Simulation summary

Ba2Au7Al in P-4m2 by DFT-r2SCAN => ρ$_{calc}$ 11.6 g cm⁻³
Gd$_2$O$_2$BrCl in P4mm by r2SCAN+rVV10 => T$_{CW}$ -23 K
Ni$_{0.61}$Au$_{0.22}$P$_{0.17}$ metallic glass by DFT-r2SCAN (remark: a learned potential made the glass; the alloy has partly unmixed) => harmonic specific heat at 500 K 0.287 J g⁻¹ K⁻¹, harmonic specific heat at 600 K 0.289 J g⁻¹ K⁻¹
γ-BeCu by DFT-PBEsol => electrical resistivity at 300 K 4 uOhm cm
sodium thallium palladium oxide Na$_3$Tl$_3$PdO$_8$ in R$\bar{3}$m by r2SCAN shifted to the HSE06 gap => refractive index n (λ → ∞) 2.22, electronic contribution to the dielectric constant 4.95, refractive index at 589 nm 2.36, optical anisotropy Δn in the long-wavelength limit 0.245, double refraction for 589 nm light 0.294, direct optical absorption onset E$_{onset}$ at 1 μm⁻¹ 3.10 eV
MgZn2O3 in I4/mmm, +1.6% biaxial strain in the (001) plane, other dimensions held by DFT-HSE06 => computed minimum direct band gap 4.136 eV [experiment: MgZn2O3 (alloy, P63mc): band gap = 3.99 eV (film, optical transmission)]
Na$_4$SeS in P4/mmm by r2SCAN+rVV10 => net spin moment 0.0 μB/atom
BaRb$_2$GeBr$_6$ in P2$_1$/c by r2SCAN+rVV10 => minimum Ge–Br interatomic distance 2.79 angstrom, minimum Ba–Br interatomic distance 3.16 angstrom, minimum Rb–Br interatomic distance 3.39 angstrom
Ti2FeNiSb2 in R3m, at 300 K by DFT-r2SCAN => third-order force as a percentage of the second-order force for classical thermal displacements 13, four-phonon scattering as a percentage of all scattering of heat-carrying phonons 2, off-diagonal contribution to lattice thermal conductivity in percent 1
indium aluminum nitride InAl$_2$N$_3$ in Cc by DFT-r2SCAN (remark: signs depend on the cell's orientation) => ionic Pockels coefficient r33 -0.95 pm/V, ionic Pockels coefficient r11 0.71 pm/V, ionic Pockels coefficient r62 -0.69 pm/V, ionic Pockels coefficient r21 -0.69 pm/V, ionic Pockels coefficient r23 0.51 pm/V, ionic Pockels coefficient r13 0.51 pm/V
chalcopyrite CdGeP2 in I-42d, +4.5% biaxial strain in the (001) plane by CHGNet 0.3.0 (machine-learned potential) => mean atomic volume 23 Å³ per atom [experiment: unstrained CdGeP2 (I-42d): volume = 22.15 Å³/atom (diffraction)]
ruthenium boride RuB$_3$ in I4/mmm by DFT-r2SCAN => mean atomic volume 9 Å³ per atom
cubic SrF$_2$(110)/cubic SrTiO$_3$(110), lattice match 3 by r2SCAN+rVV10 with HSE06 band edges => band offset VBM(SrF$_2$) − VBM(SrTiO$_3$) -3.39 eV, band offset CBM(SrF$_2$) − CBM(SrTiO$_3$) 2.34 eV
Hf2NbSe3Te3 in P3m1 by r2SCAN+rVV10 => mean atomic volume 27 Å³ per atom
BaFe$_2$P$_4$O$_{14}$ in P$\bar{1}$ by r2SCAN+U => average Ba vibrational frequency ω$_{av}$ 85 cm⁻¹, average Fe vibrational frequency ω$_{av}$ 255 cm⁻¹, average P vibrational frequency ω$_{av}$ 642 cm⁻¹, average O vibrational frequency ω$_{av}$ 521 cm⁻¹
orthorhombic dysprosium orthoferrite, gap: own, wavelength: 248, period: 100, width: 30, height: 150 by Meep, on r2SCAN+U => wire-grid PER at 248 nm 13.2 dB, WGP transmission T (λ = 248 nm) 55 %
amorphous Y2O3, electrons trapped by the film itself by DFT-HSE06 (remark: this method missed its lab check; a learned potential made the glass) => standard deviation over sites of the vertical charge transition level above the VBM, charge -1 to 0 0.22 eV, standard deviation over sites of the vertical charge transition level above the VBM, charge -2 to -1 0.23 eV
hafnium tantalum carbide HfTaC$_2$ in R$\bar{3}$m by DFT-r2SCAN => shear modulus G 220 GPa, E-modulus 528 GPa [experiment: HfTaC2 (alloy, Fm-3m): Young's modulus = 559.3 GPa]
barium calcium beryllium antimonide BaCaBeSb$_2$ in Cmc2$_1$, under an applied pressure of 0.5 GPa by PET-MAD-S 1.6+D3(BJ) (machine-learned potential) => mean atomic volume 29 Å³ per atom
MoCo$_4$Al$_3$ intermetallic in P4/mmm by DFT-r2SCAN => min. optical phonon freq. at Γ (imag. as negative) 180.7 cm⁻¹
Ta2VTe6 in C2/m by r2SCAN+rVV10 => minimum Ta–Te interatomic distance 2.66 angstrom, minimum V–Te interatomic distance 2.77 angstrom
TiCoNiGa intermetallic in F$\bar{4}$3m by DFT-r2SCAN => on-site magnetic moment m_Ti 0.04 μB, on-site magnetic moment m_Co 1.41 μB, on-site magnetic moment m_Ni 0.61 μB
iodine chloride (ICl) in P2$_1$/c by DFT-r2SCAN => computed minimum vertical gap between the valence and conduction bands 2.06 eV
strontium bismuth copper sulfide SrBiCuS$_3$ in Cmcm, (0 0 1) surface by DFT-r2SCAN => surface IP 4.5 eV
Ba$_{13}$Mg$_2$ intermetallic in P$\bar{1}$ by DFT-r2SCAN => Fermi-level density of states 0.83 per eV per atom
scheelite CsRuO₄ by DFT-r2SCAN => valence-band separation E$_{v1}$ − E$_{v2}$ within the VBM spin channel 0.00 eV
thorium nitride fluoride (ThNF) in R$\bar{3}$m by r2SCAN+rVV10 => incompressibility 154 GPa
magnesium iron phosphide MgFe$_6$P$_4$ in P$\bar{6}$m2, neutral Fe vacancy (V$_\text{Fe}$) (4-fold site), 33-atom simulation cell by DFT-PBEsol => mean outward NN displacement Δr around the defect 0.017 angstrom, maximum change in position of a host atom 0.099 angstrom
lanthanum bismuth oxide La$_5$Bi$_2$O$_{12}$ in C2/m by r2SCAN, with independent particles => imaginary refractive index k of the film at 193 nm 1.05, film refractive index at 193 nm 2.37, absorber thickness for OD = 3 at λ = 193 nm 99 nm
tetragonal HfSiO$_4$(101)/monoclinic Ca$_3$V$_2$O$_8$(11$\bar{2}$) by r2SCAN+rVV10 => ideal work of separation 1.69 J/m2, minimum interfacial distance 2.09 angstrom, dipole-induced potential shift at the interface -0.908 eV
rubidium potassium sodium selenide RbKNa$_2$Se$_2$ in P4mm by r2SCAN+rVV10 => electron effective mass m* 0.27 m₀
W2TeS3 in P-6m2 by r2SCAN+rVV10 => shear modulus G 39.5 GPa, E-modulus 96.1 GPa, Poisson ratio 0.22, ρ$_{calc}$ 8.28 g cm⁻³, bulk modulus B 40.6 GPa, universal elastic anisotropy (A$_U$) 5.3